the Zr-Mn-Al compound Zr5Mn4Al in Pmmm was studied in r2SCAN, where its G-modulus equals 52.6 GPa, its Young's modulus (Y) equals 132 GPa, its Poisson ratio (ν) equals 0.26, its density ρ equals 6.17 g/cm^3, its bulk modulus equals 90.4 GPa and its universal elastic anisotropy (A_U) equals 0.59.
Within r2SCAN+U+rVV10, Mo2O2BrCl5 in P21 is found to have a G-modulus of 12 GPa and a Young's modulus (Y) of 30 GPa.
EuDyCuS3 (europium dysprosium copper sulfide) in Pnma was studied in r2SCAN, where its G-modulus equals 37.1 GPa, its Young's modulus (Y) equals 92.6 GPa, its Poisson ratio (ν) equals 0.25, its density ρ equals 6.18 g/cm^3, its bulk modulus equals 60.6 GPa and its universal elastic anisotropy (A_U) equals 0.49.
TlBF4 in Pnma was studied in r2SCAN, where its G-modulus equals 5.8 GPa, its Young's modulus (Y) equals 15.9 GPa, its Poisson ratio (ν) equals 0.38, its density ρ equals 5.24 g/cm^3, its bulk modulus equals 21.8 GPa and its universal elastic anisotropy (A_U) equals 2.0. Experiment gives TlBF4 (Pnma) a bulk modulus of 16.8 GPa.
Within r2SCAN, CuGeSiP3 in Cm is found to have a G-modulus of 60.5 GPa, a Young's modulus (Y) of 150 GPa, a Poisson ratio (ν) of 0.24, a density ρ of 3.85 g/cm^3, a bulk modulus of 97.7 GPa and a universal elastic anisotropy (A_U) of 0.52.
Within r2SCAN, Zr2Ru5Si3 (zirconium ruthenium silicide) in Cmc2_1 is found to have a G-modulus of 80.8 GPa, a Poisson ratio (ν) of 0.34, a density ρ of 8.65 g/cm^3, a bulk modulus of 225 GPa and a B/G of 2.80.
MnMoO3(SeO3)·H2O in P-1 was studied in r2SCAN+U, where its G-modulus equals 27.7 GPa, its Young's modulus (Y) equals 70.7 GPa, its Poisson ratio (ν) equals 0.27, its density ρ equals 4.00 g/cm^3, its bulk modulus equals 46.2 GPa and its universal elastic anisotropy (A_U) equals 1.3.
the La-Pd-In compound LaPdIn in P-62m was studied in r2SCAN, where its G-modulus equals 23.9 GPa, its Young's modulus (Y) equals 65.1 GPa, its Poisson ratio (ν) equals 0.36, its density ρ equals 8.23 g/cm^3, its bulk modulus equals 79.7 GPa and its universal elastic anisotropy (A_U) equals 1.4.
Ti2Ir6B (titanium iridium boride) in Fm-3m was studied in r2SCAN, where its G-modulus equals 168 GPa, its Young's modulus (Y) equals 426 GPa, its Poisson ratio (ν) equals 0.27, its density ρ equals 17 g/cm^3, its bulk modulus equals 309 GPa and its universal elastic anisotropy (A_U) equals 0.00.
the Ca-Ni-Au compound CaNiAu in Imma was studied in r2SCAN, where its G-modulus equals 38.0 GPa, its Young's modulus (Y) equals 101 GPa, its Poisson ratio (ν) equals 0.33, its density ρ equals 9.13 g/cm^3, its bulk modulus equals 98.3 GPa and its universal elastic anisotropy (A_U) equals 0.65.
cubic Rb2Se was studied in r2SCAN+rVV10, where its G-modulus equals 6.5 GPa, its Young's modulus (Y) equals 17.3 GPa, its Poisson ratio (ν) equals 0.32, its density ρ equals 3.27 g/cm^3, its bulk modulus equals 16.4 GPa and its universal elastic anisotropy (A_U) equals 0.12. Experiment gives Rb2Se (Fm-3m) a density of 3.22 g/cm³.
Within r2SCAN+rVV10, C10H8F3NO in P-1 is found to have a G-modulus of 4.9 GPa, a Young's modulus (Y) of 12.9 GPa, a Poisson ratio (ν) of 0.32, a density ρ of 1.67 g/cm^3, a bulk modulus of 11.2 GPa and a universal elastic anisotropy (A_U) of 6.0.
Ba3MgSb2O9 in P-3m1 was studied in r2SCAN, where its G-modulus equals 89.8 GPa, its Young's modulus (Y) equals 220 GPa, its Poisson ratio (ν) equals 0.23, its density ρ equals 6.68 g/cm^3, its bulk modulus equals 135 GPa and its universal elastic anisotropy (A_U) equals 0.22.
body-centered cubic Na was studied in r2SCAN, where its G-modulus equals 3 GPa and its Young's modulus (Y) equals 8 GPa. When it is measured, the shear modulus is 2.1 GPa (Voigt-Reuss-Hill average of measured elastic constants) and the Young's modulus is 6.8 GPa (bcc, 298 K).
Within r2SCAN, Bi6MgO7(PO4)2 in C2 is found to have a G-modulus of 28.3 GPa, a Young's modulus (Y) of 72.3 GPa, a Poisson ratio (ν) of 0.28, a density ρ of 7.58 g/cm^3, a bulk modulus of 52.8 GPa and a universal elastic anisotropy (A_U) of 1.1.
Within r2SCAN+rVV10, C3H3NO2S2 in P21/c is found to have a G-modulus of 8.2 GPa, a Young's modulus (Y) of 21.1 GPa, a Poisson ratio (ν) of 0.29, a density ρ of 1.92 g/cm^3, a bulk modulus of 15.3 GPa and a universal elastic anisotropy (A_U) of 4.7.
Within r2SCAN, Y2Ge3 in Immm is found to have a G-modulus of 51.4 GPa, a Young's modulus (Y) of 127 GPa, a Poisson ratio (ν) of 0.24, a density ρ of 6.03 g/cm^3, a bulk modulus of 78.8 GPa and a universal elastic anisotropy (A_U) of 0.25.
Within r2SCAN+rVV10, LiOH in P4/nmm is found to have a G-modulus of 12.2 GPa, a Young's modulus (Y) of 31.6 GPa, a Poisson ratio (ν) of 0.29, a density ρ of 1.56 g/cm^3, a bulk modulus of 21.7 GPa and a universal elastic anisotropy (A_U) of 11. Experiment gives LiOH (P4/nmm) a density of 1.46 g/cm³ (293 K) and a bulk modulus of 11.4 GPa (neutron powder diffraction).
Within r2SCAN, SrZn2GaSi (strontium zinc gallium silicide) in Imm2 is found to have a G-modulus of 46.9 GPa, a Young's modulus (Y) of 113 GPa, a Poisson ratio (ν) of 0.21, a density ρ of 5.39 g/cm^3, a bulk modulus of 63.7 GPa and a universal elastic anisotropy (A_U) of 0.15.
BaNiCuSi (barium nickel copper silicide) in P-6m2 was studied in r2SCAN, where its G-modulus equals 29.7 GPa, its Young's modulus (Y) equals 78.3 GPa, its Poisson ratio (ν) equals 0.32, its density ρ equals 5.84 g/cm^3, its bulk modulus equals 71.0 GPa and its universal elastic anisotropy (A_U) equals 3.2.
Within r2SCAN, Hf3Zr2Si4 (hafnium zirconium silicide) in P2_1/c is found to have a G-modulus of 96 GPa and a Young's modulus (Y) of 237 GPa.
Within r2SCAN, CaCoOS in P6_3mc is found to have a G-modulus of 37.3 GPa, a Young's modulus (Y) of 96.6 GPa, a Poisson ratio (ν) of 0.29, a density ρ of 3.67 g/cm^3, a bulk modulus of 76.9 GPa and a universal elastic anisotropy (A_U) of 0.13.
C14H14Mn2N2O16P2 in P-1 was studied in r2SCAN+rVV10, where its G-modulus equals 12.5 GPa, its Young's modulus (Y) equals 33.8 GPa, its Poisson ratio (ν) equals 0.35, its density ρ equals 2.17 g/cm^3, its bulk modulus equals 34.1 GPa and its universal elastic anisotropy (A_U) equals 16.
Ca3MoO6 in P21/c was studied in r2SCAN, where its G-modulus equals 67.4 GPa, its Young's modulus (Y) equals 172 GPa, its Poisson ratio (ν) equals 0.28, its density ρ equals 4.06 g/cm^3, its bulk modulus equals 130 GPa and its universal elastic anisotropy (A_U) equals 0.25.
B6O in R-3m was studied in r2SCAN, where its G-modulus equals 220 GPa and its Young's modulus (Y) equals 504 GPa. Experimentally, it has a shear modulus of 204 GPa and a Young's modulus of 470 GPa (ceramic, 298 K, with <1% boron, extrapolated to zero porosity).
Within r2SCAN, pyrite-type PdAs2 is found to have a G-modulus of 65.3 GPa, a Young's modulus (Y) of 166 GPa, a Poisson ratio (ν) of 0.27, a density ρ of 7.77 g/cm^3, a bulk modulus of 122 GPa and a universal elastic anisotropy (A_U) of 0.59. Experiment gives it a density of 7.93 g/cm³ (pyrite, single crystal, calculated from the measured unit cell).
Ti2V(PO4)3 in R-3c was studied in r2SCAN+U, where its G-modulus equals 67.0 GPa, its Young's modulus (Y) equals 174 GPa, its Poisson ratio (ν) equals 0.30, its density ρ equals 3.23 g/cm^3, its bulk modulus equals 143 GPa and its universal elastic anisotropy (A_U) equals 0.05.
Within r2SCAN, the Ca-Au-Sn compound Ca2Au15Sn2 in R-3m is found to have a G-modulus of 25 GPa and a Young's modulus (Y) of 69 GPa.
Ti6CO2 in P-31m was studied in r2SCAN, where its G-modulus equals 79.0 GPa, its Young's modulus (Y) equals 209 GPa, its Poisson ratio (ν) equals 0.32, its density ρ equals 4.94 g/cm^3, its bulk modulus equals 196 GPa and its universal elastic anisotropy (A_U) equals 0.38.
the Ti-Ta-Zn compound Ti2TaZn in P4/mmm was studied in r2SCAN, where its G-modulus equals 43.1 GPa, its Young's modulus (Y) equals 115 GPa, its Poisson ratio (ν) equals 0.34, its density ρ equals 8.46 g/cm^3, its bulk modulus equals 120 GPa and its universal elastic anisotropy (A_U) equals 2.3.
Within r2SCAN+rVV10, TiTe in P4/nmm is found to have a G-modulus of 36.2 GPa, a Young's modulus (Y) of 87.4 GPa, a Poisson ratio (ν) of 0.21, a density ρ of 6.44 g/cm^3, a bulk modulus of 40.1 GPa and a universal elastic anisotropy (A_U) of 2.6.
Nowotny phase Nb5Si3N was studied in r2SCAN, where its G-modulus equals 129 GPa, its Young's modulus (Y) equals 323 GPa, its Poisson ratio (ν) equals 0.25, its density ρ equals 7.14 g/cm^3, its bulk modulus equals 216 GPa and its universal elastic anisotropy (A_U) equals 0.04.